Simulation summary

* MgIn2N2 (space group R-3m): HSE06 with spin-orbit coupling excess of the least direct gap over the band gap by HSE06 with spin-orbit coupling 0.07 eV, narrowing of HSE06's band gap by spin-orbit coupling 0.00 eV
* BaCaSi (space group Pnma): DFT (r2SCAN) magnetic moment 0.00 μB/atom
* Ba2AgAu (space group P3m1): DFT (PBEsol) lowest optical phonon at the zone centre (negative if imaginary) 31.05 cm⁻¹
* Na2SnO3 (sodium metastannate) (space group C2/c): DFT (r2SCAN) vibrational free energy (50 K) 59 meV/atom, vibrational free energy (100 K) 58 meV/atom, vibrational free energy (200 K) 49 meV/atom, vibrational free energy (298 K) 33 meV/atom, vibrational free energy (600 K) -56 meV/atom, vibrational free energy (1000 K) -231 meV/atom
* MgSnAsP (space group I212121): DFT (r2SCAN) shear modulus 27 GPa, Young's modulus 71 GPa
* C40H60N2O6 (space group P-1), at 2 GPa: r2SCAN+D3(BJ) (remark: doubtful: the cell isn't fully relaxed) volume 7.1 Å³/atom [lab value: C40H60N2O6 (P-1) at ambient pressure: volume 8.25 Å³/atom (120 K, diffraction)]
* CuGaCOCl4 (space group P-1): r2SCAN+rVV10 quadrupole coupling size (O) 2.65 MHz, highest NQR line (O) 0.794 MHz
* KLaPdO3 (space group C2/m), 300 K: DFT (r2SCAN) median speed (heat carriers along the worst direction) 1.6 km/s, median lifetime (heat carriers along the worst direction) 12 ps